Computed values

With r2SCAN+rVV10, we obtain for an ordered GaAs0.75P0.25(210) slab (P-43m) a surface energy of 1.2 J/m².
Calculations on KIrTe2 (P6_3/mmc) with DFT-PBEsol yield a lowest ω_opt(Γ) (< 0 if imaginary) of 22.29 cm⁻¹.
With DFT-r2SCAN, we obtain for ordered Cr2Ga0.5Al0.5 (P4/mmm) a K0 of 106 GPa.
Calculations on BaCaLa2In4 (R-3m) with DFT-r2SCAN yield an unscreened free-electron (Drude) plasma energy of 3.49 eV, a position of the lowest plasmon resonance of 9.95 eV, a −Re(ε)/Im(ε) at a wavelength of 633 nm of 0.41, a solar absorptance of an opaque sample of 39 %, a luminous transmittance of a 10 nm thick film of 26 % and a width of the photon-energy range with hyperbolic dispersion of 0.00 eV.
Calculations on L12 TaRh3 (Pm-3m) with DFT-r2SCAN yield a reflectance trough wavelength of 700 nm and a dip reflectance of 52 %.
Experiment gives unstrained ZrSi2 (Cmcm) a volume of 16.71 Å³/atom (diffraction). Calculations on zirconium disilicide (ZrSi2) (Cmcm) (+1.5% uniaxial strain along [100]) with MACE-MPA-0 (machine-learned potential) yield a mean atomic volume of 17 Å^3/atom.
Calculations on the (010) surface of Mg2PtPd3 (Cmmm) (12.1 Å film) with DFT-PBEsol yield a vacuum work function of 4.5 eV.
With r2SCAN+rVV10, we obtain for DySI (Pmmn) (at 600 K) an upper cut-off frequency enclosing 50% of the integrated spectral thermal conductivity κ(ω) of 55 cm⁻¹ and an upper cut-off frequency enclosing 90% of the integrated spectral thermal conductivity κ(ω) of 238 cm⁻¹.
With DFT-r2SCAN, we obtain for CaSn8 (P6_3/mmc) a calculated band gap Eg of 0.0 eV.
With PET-MAD, harmonic, on a structure that the potential relaxed and DFT didn't, we obtain for orthorhombic bismuth(III) sulfide (remark: without LO-TO splitting) a maximum zone-center phonon frequency (no LO-TO splitting) of 298 cm⁻¹.
Calculations on VNi14Ga (P4/mmm) with DFT-r2SCAN yield an average Bader charge of V of 1.13 e, an average Bader charge of Ni of -0.12 e and an average Bader charge of Ga of 0.48 e.
Calculations on KSmIn2I6 (R3) with r2SCAN+rVV10 (remark: 4f levels left out) yield a distance to the convex hull of 63 meV per atom, a density of 4.35 g/cm3 and a ΔHf (incl. SOC) of -1.130 eV per atom.
Calculations on the Ru 3d core level of RuB (P-6m2) (reference: ruthenium, in space group 194) with DFT-r2SCAN yield a binding energy with respect to EF of 280.23 eV, a core-level binding energy shift of 0.23 eV, an initial-state core-level shift of -0.09 eV and a final-state contribution to the core-level shift of 0.32 eV.
With r2SCAN+rVV10 with HSE06 band edges, we obtain for interstitial Se in HgCd2Se3 (Cc) an E(+/2+) - E_VBM of 0.21 eV, an E_CBM - E(+/2+) of 0.73 eV, an E(0/+) - E_VBM of 0.40 eV and a donor ionization energy (0/+) of 0.54 eV.
Calculations on Bi3SbO7 (C222_1) with r2SCAN shifted to the HSE06 gap with spin–orbit coupling yield a direct absorption edge (α = 1 μm⁻¹) of 3.01 eV, a calculated E_onset − Eg of 0.24 eV, a direct absorption edge (α = 10 μm⁻¹) of 3.53 eV, a 589 nm absorption coefficient due to k-conserving transitions of 0.00 per μm and a theoretical maximum power conversion efficiency of a 0.5 μm thick solar cell from direct absorption of 4.4 %.
With DFT-r2SCAN, we obtain for Ba2FeNi2N2 (Cmce) a log-log slope of magnetic moment versus volume of 0.82.